| compound | symmetry | experimental value | method | result |
|---|---|---|---|---|
| Ca2SnN | P21/m | - | HSE | largest absolute integrated magnetization in any Sn atomic sphere 0.19 μB |
| CoMn2Ti3(PO4)6 | P1 | - | HSE | largest absolute integrated magnetization in any Mn atomic sphere 4.36 μB; largest absolute integrated magnetization in any Co atomic sphere 2.62 μB |
| CrTi3Sn2(PO4)6 | R3 | - | HSE | largest absolute integrated magnetization in any Cr atomic sphere 2.42 μB; largest absolute integrated magnetization in any Ti atomic sphere 0.72 μB |
| Cs3MnBr5 | I4/mcm | - | HSE | largest absolute integrated magnetization in any Mn atomic sphere 4.41 μB |
| Fe2O(PO4) | C2/c | Fe2O(PO4) (Pnma): ordered moment = 4.22 μB (for Fe, the larger of two iron sites, at 12.1 K) | HSE | largest absolute integrated magnetization in any Fe atomic sphere 3.97 μB |
| CuAl2Br8 | C2/m | - | HSE | largest absolute integrated magnetization in any Cu atomic sphere 0.57 μB |
| BaSrFeO4 | Cmcm | - | HSE | largest absolute integrated magnetization in any Fe atomic sphere 3.52 μB |
| LuCu2O4 | I41/a | - | HSE | largest absolute integrated magnetization in any Cu atomic sphere 0.70 μB |
| FePS | P2/m | - | HSE | largest absolute integrated magnetization in any Fe atomic sphere 0.94 μB |
| RbNiRhBr6 | P312 | - | HSE | largest absolute integrated magnetization in any Ni atomic sphere 1.65 μB |
| Ti4AsSe5 | C2/m | - | HSE | largest absolute integrated magnetization in any Ti atomic sphere 0.78 μB |
| HgCd2AuO4 | C2/m | - | HSE | largest absolute integrated magnetization in any O atomic sphere 0.29 μB; largest absolute integrated magnetization in any Au atomic sphere 0.24 μB |
| BaMoO3 | Cm | - | HSE | largest absolute integrated magnetization in any Mo atomic sphere 0.91 μB |
| MgFeO(PO4) | Cc | - | HSE | largest absolute integrated magnetization in any Fe atomic sphere 3.91 μB |
| Rb3Pt2O4 | Cmcm | - | HSE | largest absolute integrated magnetization in any Pt atomic sphere 0.30 μB |
| Ca2AlTiO6 | C2/m | - | HSE | largest absolute integrated magnetization in any O atomic sphere 0.18 μB |
| α-Cu3V2O8 | P-1 | - | HSE | largest absolute integrated magnetization in any Cu atomic sphere 0.76 μB |
| Ag3IrCl8 | C222 | - | HSE | largest absolute integrated magnetization in any Ag atomic sphere 0.35 μB; largest absolute integrated magnetization in any Cl atomic sphere 0.16 μB |
| RbCeSn2Br8 | P-1 | - | HSE | largest absolute integrated magnetization in any Ce atomic sphere 0.99 μB |
| ZnV2O(PO4)2 | Pnma | - | HSE | largest absolute integrated magnetization in any V atomic sphere 1.56 μB |
| Na2V(CO3)(PO4) | P21 | - | HSE | largest absolute integrated magnetization in any V atomic sphere 1.54 μB |
| GaV2Cl6 | C2/m | - | HSE | largest absolute integrated magnetization in any V atomic sphere 2.42 μB; largest absolute integrated magnetization in any Ga atomic sphere 0.31 μB; largest absolute integrated magnetization in any Cl atomic sphere 0.12 μB |
| Ce6AmO12 | R-3 | - | HSE | largest absolute integrated magnetization in any Am atomic sphere 5.24 μB; largest absolute integrated magnetization in any Ce atomic sphere 0.52 μB |
| MoSe6ICl6 | P-1 | - | HSE | largest absolute integrated magnetization in any Mo atomic sphere 0.71 μB |